r2SCAN with HSE06 band edges gives TiW on amorphous HfO2 (remark: a learned potential made the glass; doubtful) a hole barrier of 4.222 eV.

r2SCAN+D3 predicts that GdAlO3 perovskite [Pnma] has an elastic constant C33 of 405 GPa, an elastic constant C44 of 150 GPa and an elastic constant C66 of 162 GPa.

r2SCAN+SOC predicts that monoclinic C2H6Te2 [C2/c] has a valence spin splitting of 0.00 meV, a valence spin splitting coefficient α of 0.00 eV Å, a conduction spin splitting of 0.00 meV and a conduction spin splitting coefficient α of 0.00 eV Å.

r2SCAN predicts that monoclinic Sr2PtI [P2_1/m] (remark: doubtful: it includes the strain energy of another functional's geometry) has a formation energy of -1.29 eV per atom.

PET-OMat-S (machine-learned potential) gives MoB [I41/amd] a formation energy of -0.50 eV per atom. Experimentally, it has a formation enthalpy of -103.9 kJ/mol (powder, 298 K).

r2SCAN gives rhombohedral CaMg2Ag4Zn [R-3m] a states at the Fermi level per eV per atom of its element (Ca 3d) of 0.54, a states at the Fermi level per eV per atom of its element (Ag 4d) of 0.029 and a states at the Fermi level per eV per atom of its element (Zn 3d) of 0.004.

r2SCAN+U predicts that monoclinic ScW4O12 [C2/m] has a computed band gap with spin-orbit coupling of 0.00 eV.

r2SCAN predicts that hexagonal TmMgGa [P-62m] has a nearest neighbours (Mg–Ga) of 2.76 Å and a nearest neighbours (Tm–Ga) of 3.05 Å.